Calculated properties

- TiSn₂Pt₂Se₁₀ (space group P3m1), +2.4% uniaxial strain along [1-100], other dimensions held: vdW-DF2 calculated band gap 0.00 eV
- ZnAlF₅·2H₂O (space group Imma): DFT-HSE06 calculated band gap 7.61 eV
- CrMn₂Si (space group Fm3̄m): DFT-r2SCAN calculated band gap 0.00 eV
- MgZnPb₆S₆Se₂ (space group Imm2): DFT-PBEsol calculated band gap 0.00 eV
- MgSnAs₂ (space group Pna2₁): DFT-HSE06 calculated band gap 1.33 eV
- CaAl₂O₄ (space group P2₁): DFT-HSE06 calculated band gap 6.08 eV
- CsCuRu₂O₈ (space group R3̄): DFT-HSE06 calculated band gap 0.43 eV
- MoCo₂Al (110) surface (space group Fm3̄m), 8.2 Å film: DFT-HSE06 calculated band gap 0.00 eV
- C11H10BrN3O (space group P-1): DFT-HSE06 calculated band gap 4.34 eV
- CdTl2GePo4 (space group I-42m): DFT-HSE06 calculated band gap 0.19 eV
- LaRuSi₂ (space group Cmcm): HISS calculated band gap 0.00 eV
- cubic KClO₄ (space group F4̄3m): DFT-HSE06 calculated band gap 7.14 eV; vs experiment: KClO4 (Pnma): band gap = 6.0 eV (approximate value)
- Be3SiAs2Se2 (space group P-4m2): DFT-HSE06 calculated band gap 2.11 eV
- Bi₂SiS₅ (space group P1̄): HSE06+D3 calculated band gap 2.25 eV
- FrAgCu₂S₂ (space group C2/m), C2/m order with 33% unlike pairs: LC-ωPBE calculated band gap 7.19 eV
- Sr₃Pd₂Au₂Ge₄ (space group Immm): DFT-r2SCAN calculated band gap 0.00 eV
- SrCa₆Rh (space group C2/c): DFT-r2SCAN calculated band gap 0.00 eV
- Zn₂ScSbO₆ (space group R3): DFT-HSE06 calculated band gap 4.56 eV
- ScIn₂Ga₂N₅ (space group Immm): DFT-HSE06 calculated band gap 2.10 eV
- AlS (space group R3m): GW (G0W0 from r2SCAN) calculated band gap 2.79 eV
- A15 V₃Ga: DFT-r2SCAN calculated band gap 0.00 eV; vs experiment: band gap = 0 eV (a metal, no gap)
- TiTaWRu (space group P4mm): DFT-r2SCAN calculated band gap 0.00 eV
- BSe (space group R-3m): HSE06+D3 calculated band gap 2.84 eV
- Sc₄Pd₂Cu₃ (space group C2/m): DFT-r2SCAN calculated band gap 0.00 eV